Q: What does r²SCAN give for K2Tm(CO3)(PO4) (space group P21/m)?
A: The density of states effective mass for electrons is 0.59 m0, the effective DOS Nc (T = 300 K) is 1.1e+19 cm⁻³ and the gap to the next-higher conduction band is 1.17 eV.

Q: What does G0W0@r2SCAN give for RbSn2Br5 (space group I4/mcm) (on the r2SCAN+rVV10 structure)?
A: The computed direct band gap is 4.17 eV.
As measured, it has a band gap of 3.08 eV (powder, diffuse reflectance).